Within r2SCAN, FeCoRhGe in F-43m is found to have a mean atomic volume of 12.8 Å^3/atom.
Within r2SCAN, rhombohedral CuAlS2 in R3m is found to have a mean atomic volume of 16.6 Å^3/atom. Experiment gives CuAlS2 (I-42d) a volume of 18.57 Å³/atom (diffraction).
Within r2SCAN, orthorhombic MnSn4Te5 in Pmn2_1 is found to have a mean atomic volume of 33.1 Å^3/atom.
trigonal ordered Ge0.25Si0.75 in P3m1 (-1% (0001) biaxial strain) was studied in PET-OMat-S (machine-learned potential), where its mean atomic volume equals 20.8 Å^3/atom.
cubic Ru3Mo in Pm-3m was studied in PBEsol, where its mean atomic volume equals 13.8 Å^3/atom.
Within r2SCAN+rVV10, orthorhombic AgF3 in P2_12_12_1 is found to have a mean atomic volume of 13.5 Å^3/atom.
monoclinic Cd2As3I in C2/c was studied in HSE06, where its mean atomic volume equals 27.3 Å^3/atom. In experiments on it, the volume is 26.35 Å³/atom (diffraction).
trigonal ordered Cd0.5Hg0.5Te in P3m1 was studied in Stillinger-Weber (force field), where its mean atomic volume equals 33.8 Å^3/atom.
CsBa2Tl in Fm-3m was studied in r2SCAN, where its mean atomic volume equals 44.0 Å^3/atom.
Within PBE, monoclinic Gd4N2Se3 in C2/m is found to have a mean atomic volume of 23.8 Å^3/atom.
Within r2SCAN, tetragonal Pt8In2P in P4/mmm is found to have a mean atomic volume of 15.9 Å^3/atom.
Within PBE, cubic AlAs is found to have a mean atomic volume of 23.5 Å^3/atom. In the lab, it shows a volume of 22.67 Å³/atom (diffraction).
GaAl2N3 in P3m1 was studied in PBE, where its mean atomic volume equals 11.0 Å^3/atom.
Within r2SCAN, monoclinic ordered Cs0.5Na0.5Pd2As2 in C2/m is found to have a mean atomic volume of 23.0 Å^3/atom.
hexagonal La2O3 in P-3m1 was studied in r2SCAN, where its mean atomic volume equals 16.4 Å^3/atom. Measurements on La2O3 (Ia-3) find a volume of 18.62 Å³/atom (diffraction).
Within r2SCAN, monoclinic Ce2CrMoO6 in P2_1/c is found to have a mean atomic volume of 12.3 Å^3/atom.
Within r2SCAN, hexagonal AlB in P6_3/mmc is found to have a mean atomic volume of 10.5 Å^3/atom.
tetragonal ordered Mg0.5Zn0.5O in P-4m2 (+1% (100) biaxial strain) was studied in CHGNet 0.3.0 (machine-learned potential), where its mean atomic volume equals 12.5 Å^3/atom.
L12 Pt3Zn in Pm-3m was studied in PBE, where its mean atomic volume equals 15.2 Å^3/atom. In experiments on Pt3Zn (Pm-3m), the volume is 14.75 Å³/atom (diffraction).
Within PBEsol, trigonal Ti2ZrC3 in P-3m1 is found to have a mean atomic volume of 10.8 Å^3/atom.
Within HSE06, rhombohedral LuCu2Se2I in R-3m is found to have a mean atomic volume of 25.7 Å^3/atom.
Within r2SCAN+rVV10, cubic Rb2LiLaBr6 in Fm-3m is found to have a mean atomic volume of 34.3 Å^3/atom.
orthorhombic SrPtBi in Pnma was studied in r2SCAN, where its mean atomic volume equals 26.1 Å^3/atom.
Within r2SCAN+rVV10, Ac6PtI10 in P-1 is found to have a mean atomic volume of 45.6 Å^3/atom.
Within GFN1-xTB (tight binding), Pd in Fm-3m (+2.25% biaxial strain in the (001) plane) is found to have a mean atomic volume of 15.8 Å^3/atom. In experiments on unstrained Pd (Fm-3m), the volume is 14.71 Å³/atom (diffraction).
Within r2SCAN+U, monoclinic Ba2SrCoO4 in C2/c is found to have a mean atomic volume of 17.6 Å^3/atom.
rocksalt NaF was studied in PBE, where its mean atomic volume equals 13.0 Å^3/atom. In experiments on it, the volume is 12.44 Å³/atom (303 K, diffraction).
orthorhombic InOBr in Pmmn was studied in r2SCAN+rVV10, where its mean atomic volume equals 21.2 Å^3/atom.
In in I41/amd was studied in LDA, where its mean atomic volume equals 25.1 Å^3/atom. As measured, In (I4/mmm) has a volume of 25.49 Å³/atom (diffraction).
AlB2-type YSi2 was studied in PBEsol, where its mean atomic volume equals 18.6 Å^3/atom. In experiments on it, the volume is 17.71 Å³/atom (diffraction).
tetragonal Ba2Sb in P4/nmm was studied in r2SCAN, where its mean atomic volume equals 43.5 Å^3/atom.
rhombohedral ordered In0.5Al0.5N in R3m was studied in MACE-MPA-0 (machine-learned potential), where its mean atomic volume equals 13.1 Å^3/atom.